DFT results

compound & space group & system & method & remark & computed VBM–CBM gap [eV] & experiment \\
\hline
tetragonal CoMnN$_{2}$ & I-42d & - & hybrid DFT (HSE06) & - & 0.00 & - \\
cubic YPtSb & F-43m & - & hybrid DFT (HSE06) & - & 0.87 & band gap 0.16 eV (high-temperature resistivity) \\
monoclinic LiS$_{8}$ & C2/m & - & DFT (LDA) & - & 0.00 & - \\
NbAu4 & I4/m & -0.8% uniaxial strain along [001] & hybrid DFT (HSE06) & - & 0.00 & - \\
orthorhombic Pd$_{3}$Ag$_{4}$Au$_{4}$ & Immm & - & hybrid DFT (HSE06) & - & 0.00 & - \\
Zr3N2 & P-3m1 & - & DFT (r2SCAN) & - & 0.00 & - \\
Li2Zn2Ga2AsP3 & P-4m2 & - & hybrid DFT (HSE06) & - & 1.55 & - \\
CdGa4Sb4S & R3m & - & HSE06 with spin-orbit coupling & - & 0.52 & - \\
trigonal CaH$_{2}$Se$_{2}$ & P-3m1 & - & HISS & - & 4.38 & - \\
AuZnIn2 & Amm2 & - & DFT (r2SCAN) & - & 0.00 & - \\
tetragonal Pt$_{3}$Sb & I4/mmm & - & DFT (r2SCAN) & - & 0.00 & - \\
hexagonal perovskite Ba$_{5}$Ta$_{4}$O$_{15}$ & - & - & GW (G₀W₀@r²SCAN) & - & 5.09 & optical gap 3.97 eV (hexagonal layered perovskite, powder, 298 K, UV-vis diffuse reflectance) \\
monoclinic Be$_{2}$Sn$_{2}$AsP$_{3}$ & C2 & - & GW (G₀W₀@r²SCAN) & - & 1.66 & - \\
tetragonal AgZn$_{2}$InS$_{4}$ & I-42m & - & hybrid DFT (HSE06) & - & 2.18 & Ag0.5In0.5ZnS2 (alloy): optical gap 1.95 eV (solid solution of ZnS and AgInS2) \\
tetragonal SrHfO3 & I4/mcm & - & DFT (r2SCAN) & - & 4.70 & SrHfO3 (cubic perovskite, Pm-3m): band gap 6.1 eV \\
Y4Hf3 & I4/mmm & - & BEEF-vdW & - & 0.00 & - \\
orthorhombic Cu$_{2}$CdSiSe$_{2}$Te$_{2}$ & Fmm2 & -2.25% biaxial strain in the (100) plane, other dimensions held & DFT (LDA) & - & 0.20 & - \\
LaCoGa4 & Pmma & - & DFT (r2SCAN) & - & 0.00 & - \\
triclinic CaV$_{2}$(P$_{2}$O$_{7}$)$_{2}$ & P-1 & - & hybrid DFT (HSE06) & - & 3.14 & - \\
rhombohedral Ge$_{3}$Si$_{11}$ & R3m & - & HSEsol+SOC & - & 0.98 & - \\
orthorhombic Y$_{3}$GaO & Cmcm & - & DFT (r2SCAN) & - & 0.00 & - \\
LiTl3U2S6 & C2/m & - & hybrid DFT (HSE06) & - & 2.24 & - \\
orthorhombic ZrV$_{2}$C$_{2}$ & Immm & - & r²SCAN-L & - & 0.00 & - \\
Cs3Ag2F7 & I4/mmm & - & hybrid DFT (HSE06) & - & 0.00 & - \\
orthorhombic Cs$_{4}$Cu$_{2}$AuAg & Pmm2 & - & r²SCAN+SOC & - & 0.00 & - \\
CoPtPd2Si5 & P3m1 & -3% uniaxial strain along [0001] & hybrid DFT (HSE06) & - & 0.00 & - \\
rhombohedral PbSnO$_{3}$ & R-3 & - & hybrid DFT (HSE06) & doubtful: it relaxed to a cell whose proportions differ from the given one's by over 8% & 4.49 & PbSnO3 (Fd-3m): band gap 2.8 eV (powder, UV-vis diffuse reflectance) \\
orthorhombic Na$_{3}$Pm$_{2}$(BO$_{3}$)$_{3}$ & Amm2 & - & DFT (r2SCAN) & 4f levels left out & 4.49 & - \\
orthorhombic KCuThS$_{3}$ & Cmcm & - & hybrid DFT (HSE06) & - & 2.99 & band gap 2.95 eV (optical measurement) \\
tetragonal ZrIn$_{2}$Sb & P4mm & - & DFT (r2SCAN) & - & 0.00 & - \\
tetragonal Al$_{2}$GeSe & I-42d & - & r²SCAN+rVV10 & - & 1.48 & - \\
rhombohedral NaLi$_{2}$NpCl$_{6}$ & R3 & - & hybrid DFT (HSE06) & - & 3.87 & - \\